When MnSc2TeO8 (space group Cmmm) is calculated with r2SCAN+U, the calculated band gap is 1.1 eV.

We ran HSE06 on ordered Ge0.75Si0.25 (space group P-4m2) and found that its calculated band gap is 0.9 eV.

We ran HSE06 on SrAl3(BO3)4 (space group R32) and found that its calculated band gap is 0.3 eV.

When SnHgS2 (space group P-1) is calculated with HSEsol, the calculated band gap is 0.0 eV.

We ran DD-r2SCANH on CaIn2TiO6 (space group R3) and found that its calculated band gap is 5.2 eV.

When CdC2N4H8S2Br2 (space group Pnma) is calculated with HSE06, the calculated band gap is 4.3 eV.

We ran HSE06+D3(BJ) on ZrSn2S5Se (space group P3m1) (-1.6% biaxial strain in the (0001) plane) and found that its calculated band gap is 1.0 eV.

When La2BiO2 (space group P2_1/c) is calculated with HSE06 with spin-orbit coupling, the calculated band gap is 0.3 eV.

When YNiPuO6 (space group P-31c) is calculated with HSE06, the calculated band gap is 2.7 eV.

We ran HSE06 on Ac2MgGeO6 (space group P4/mmm) and found that its calculated band gap is 5.1 eV.

We ran HSE06 on WTe3O12 (space group P-1) and found that its calculated band gap is 3.5 eV.

We ran r2SCAN0 on HgZnTe2 (space group R3m) and found that its calculated band gap is 1.6 eV.

We ran r2SCAN+rVV10 on tantalum tetrachloride (space group C2/m) and found that its calculated band gap is 1.4 eV.

We ran HSE06 on B1 calcium polonide and found that its calculated band gap is 2.1 eV.

We ran HSE06 on AgOF (space group P-1) and found that its calculated band gap is 1.8 eV.

When chalcopyrite silver aluminum telluride (+1.6% uniaxial strain along [110], other dimensions held) is calculated with PBEsol, the calculated band gap is 1.0 eV. In the lab, unstrained AgAlTe2 (I-42d) shows a band gap of 2.3 eV.

When LiBiSe2 (space group P-3m1) is calculated with HSE06, the calculated band gap is 1.6 eV.

When BeZn4Se4Te (space group Imm2) is calculated with GW (G0W0@HSE06), the calculated band gap is 2.8 eV.

When ScZrSi2Bi2 (space group P4mm) is calculated with r2SCAN+SOC, the calculated band gap is 0.0 eV.

We ran HSE06 on BeCu2PbS4 (space group I-42m) and found that its calculated band gap is 0.0 eV.

When lanthanum chromite (space group R-3c) is calculated with PBEsol, the calculated band gap is 1.3 eV. Measurements on LaCrO3 (orthorhombic, Pnma) find an optical gap of 3.4 eV (optical measurement).

We ran HSEsol on AgCuSn2 (space group P4/mmm) and found that its calculated band gap is 0.0 eV.

When Ga2SSeTe (space group Cm) is calculated with DD-RSH-CAM, the calculated band gap is 1.7 eV.

We ran r2SCAN on Sr2AgSbO6 (space group P2_1/c) and found that its calculated band gap is 1.4 eV.